Computed values

| crystal | symmetry | case | method | volume [A^3/atom] | experimental value |
|---|---|---|---|---|---|
| cobalt monosilicide (CoSi) | Pnma | - | optB88-vdW | 12 | - |
| Pt7Ga2Sn | I4/mmm | - | DFT (r2SCAN) | 16 | - |
| TlThF5 | P21/c | - | r2SCAN+rVV10 | 16 | - |
| Ca2La2Cu3O8 | I4/mmm | - | r2SCAN+U | 13 | - |
| Y2In2S | R-3m | (0001) plane strained biaxially by +1% | PET-MAD-S 1.6 (machine-learned potential) | 27 | - |
| CsCaInO3 | Cmcm | - | DFT (r2SCAN) | 18 | - |
| Ba2MgSn7 | P-4m2 | - | DFT (r2SCAN) | 33 | - |
| BaSr2Cu2 | P4/mbm | - | DFT (r2SCAN) | 33 | - |
| Ba2Ir3Al9 | Cmcm | - | DFT (r2SCAN) | 19 | - |
| scheelite-type dysprosium niobate | - | - | DFT (r2SCAN) | 12 | - |
| A15 Nb3Sn | Pm-3n | +1.6% uniaxial strain along [001] | DFT (r2SCAN) | 19 | unstrained Nb3Sn (Pm-3n): volume 18.49 Å³/atom (diffraction) |
| SiO2 | I41/amd | - | DFT (r2SCAN) | 20 | SiO2 (P3221): volume 12.55 Å³/atom (diffraction) |